Within DFT (r2SCAN), La5CSb3 (space group #193) is found to have an E_f of -1.12 eV per atom.
AlInCu2Se4 (space group #121) was studied in DFT (r2SCAN), where its C11 equals 89.4 GPa, its C12 equals 58.1 GPa, its C13 equals 54.9 GPa, its C33 equals 87.8 GPa, its C44 equals 36.8 GPa and its C66 equals 39.5 GPa.
Pr2O2S (praseodymium oxysulphide) (space group #164) (temperature: 300) was studied in hybrid DFT (HSE06), where its lattice thermal conductivity along the most conductive direction at 300 K from the Boltzmann transport equation with HSE06 equals 14.78 W/m-K, its κL,avg (300 K, isotopically pure, BTE, HSE06) equals 13.14 W/m-K, its HSE06-BTE ratio of four-phonon to total scattering for heat-conducting modes at T = 300 K equals 4.0 %, its phonon mean free path at 50% cumulative lattice thermal conductivity at 300 K (BTE, HSE06) equals 71.0 nm, its lattice thermal conductivity κa at 300 K (Boltzmann transport, HSE06 hybrid functional) equals 14.78 W/m-K and its κ_lat along the b axis at 300 K from the phonon Boltzmann equation in HSE06 equals 14.78 W/m-K.
Within hybrid DFT (HSE06), the (001) surface of FeZn2 (space group Cmcm) (4.2 Å film) is found to have a work function Φ of 4.37 eV.
Within r2SCAN+rVV10 with HSE06 band edges, the HfO2(100) [P4_2/nmc]/Bi4Si3O12(110) [I-43d] interface is found to have a VBO (film − the substrate) of -0.00866 eV and a CBO (film − the substrate) of 1.46 eV.
A pair of B_Pd and Pd_B antisite defects in PdCaBN (space group #129) (charge: 0) was studied in DFT (r2SCAN) (remark: ends as another defect, in which an exchanged atom lies far from the site that it was given), where its formation energy of a close antisite pair equals 5.00 eV.
hcp Cd (space group P63/mmc) was studied in rVV10, where its cell volume per atom equals 23.2 Å³/atom. Measurements on it find a volume of 21.59 Å³/atom (diffraction).
Within DFT (r2SCAN), Zn9Ni3La (space group #12) is found to have a ⟨q_Bader⟩(La) of 1.42 e, a ⟨q_Bader⟩(Ni) of -0.41 e and a ⟨q_Bader⟩(Zn) of -0.02 e.
cubic SrF2 (space group Fm-3m) was studied in r2SCANh (remark: of the electrons alone, at long wavelengths), where its real part of the refractive index equals 1.45 and its Δn equals 0.000. In experiments on it, the refractive index is 1.438 (at 589 nm, 298 K).
Within r2SCAN and HSE06, PtGd2BaO5 (space group #127) is found to have an electronic contribution to the dielectric constant of 4.82, an ionic contribution to the dielectric constant of 20.2, a real part of the refractive index of 2.20, a Δn of 0.071, a normal-incidence reflectivity from ε∞ of 0.140 and an αe of 17.3 Å³ per formula unit.
In2AgAsS2 (space group #119) was studied in SOGGA11, where its lowest q = 0 optical phonon frequency ν_opt (minus sign if imaginary) equals 39.20 cm⁻¹.
Within vdW-DF2, AuBa2P (space group #225) is found to have a bulk modulus K of 36 GPa.
Within hybrid DFT (HSE06), a randomly mixed alloy of ZnSe0.364S0.636 (space group #216) is found to have a computed band gap including spin-orbit coupling of 2.86 eV, a computed band-gap bowing of 0.43 eV and a SOC-corrected bandgap bowing parameter of 0.49 eV.
Cu3Co13 (space group #38) was studied in DFT (r2SCAN), where its bulk modulus K equals 206 GPa.
Within DFT (r2SCAN), PtNi2Co5 (space group #59) is found to have a plasma energy of 5.00 eV, an RMS Fermi velocity of 4.04 ×10⁵ m/s, a bulk resistivity × electron mean free path of 11.5 ×10⁻¹⁶ Ω m², a smallest principal plasma frequency of 4.64 eV, an ωp,max of 5.20 eV and a product of resistivity and electron mean free path along the most favourable axis of 10.4 ×10⁻¹⁶ Ω m².
Within GW (G0W0 from HSE06), GaVO4 (gallium orthovanadate) (space group #12) is found to have a computed electronic band gap of 4.41 eV.